Sr14Al8Ge3 in R-3, #148 / DFT-r2SCAN / volume per atom: 33.2 Å³/atom; vs expt.: volume 33.15 Å³/atom (diffraction)
BeGe2Te in R3m, #160 / r2SCAN+rVV10 / volume per atom: 22.7 Å³/atom
TiReC2 in P63/mmc / DFT-r2SCAN / formation energy from the elements: -0.32 eV per atom
KAg3Cl4 in Pm-3m / DFT-PBE / directionally averaged hole effective mass (harmonic mean): 0.870 m_0 / shear modulus (VRH average): 9.66 GPa / modulus of elasticity (Hill average): 26.48 GPa / highest Γ-point phonon frequency of the simulation cell: 261.5 cm-1 / Poisson's ratio from the Hill-averaged bulk and shear moduli: 0.371 / longitudinal wave speed c_L in a polycrystal: 3.276 km s⁻¹
rock-salt CaO in Fm-3m, at 20 GPa / DFT-PBEsol / unit-cell parameter a: 4.566 angstrom / volumetric mass density: 3.912 g/cm³ / mean nearest-neighbour (NN) spacing: 2.283 angstrom / minimum first-shell coordination distance d_min of O: 2.283 angstrom / d_max from O to its first coordination shell: 2.283 angstrom / (V − V_0)/V_0: -12.17 %; vs expt.: CaO (Fm-3m) at ambient pressure: density 3.4 g/cm³ (298 K); CaO (cF8, Fm-3m) at ambient pressure: a = 4.8 Å
NaCdAuO2 in C2/m, #12 / r2SCAN+rVV10 / formation energy from the elements: -1.08 eV per atom
Sr2BiNbO6 in P2_1/c, #14 / DD-r2SCANH with spin-orbit coupling / theoretical energy gap: 3.10 eV
tungsten sulfide tetrachloride in I4, #79 / r2SCAN+rVV10 / volume per atom: 26.9 Å³/atom; vs expt.: WSCl4 (P-1): volume 26.27 Å³/atom (diffraction)